With r²SCAN, we obtain for tetragonal Zn11Sc (I41/amd) a per-atom electron population of the occupied Sc(3d) states of 2.3, an E_F-referenced center of mass of the occupied Sc 3d partial DOS of -1.76 eV, a per-atom electron population of the occupied Zn(3d) states of 10 and an E_F-referenced center of mass of the occupied Zn 3d partial DOS of -8.10 eV.
With r²SCAN, we obtain for tetragonal InMn2Ti3 (P4/mmm) an average atomic basin volume of titanium from Bader analysis of 10.8 Å³, an average atomic basin volume of manganese from Bader analysis of 17.3 Å³ and an average atomic basin volume of indium from Bader analysis of 23.1 Å³.
With a hybrid's calculation of manganese's light (HSE06 ΔSCF on r²SCAN+U's structure, scaled to measurement), we obtain for Mg3NF3 (Pm-3m) a luminescence energy of divalent manganese of 1.811 eV.
With HSE12, we obtain for rhombohedral Cr2Ti2HfN5 (R3m) ((0001) biaxial strain, ε = +2.4%) a cell volume per atom of 10.0 Å^3/atom.
With HSE06, we obtain for tetragonal CuNiRhTa (I-4m2) a mean density of states in a window of roughly ±0.2 eV centred on E_F of 0.365 states/eV per atom and a ⟨v_F⟩ of 5.890 10⁵ m/s.
Calculations on orthorhombic IrNi5 (Cmmm) with r²SCAN yield a density of states at the Fermi energy of 1.14 per eV per atom.
Calculations on monoclinic FeMnV4 (C2/m) with r²SCAN yield an elastic stiffness constant C11 of 257 GPa, an elastic stiffness constant C12 of 39.8 GPa, an elastic stiffness constant C13 of 53.9 GPa, an elastic stiffness constant C22 of 225 GPa, an elastic stiffness constant C23 of 32.2 GPa and an elastic stiffness constant C33 of 204 GPa.
With PBEsol, we obtain for monoclinic Hg3Cd3Se2Te4 (Cm) a K_0 of 44 GPa.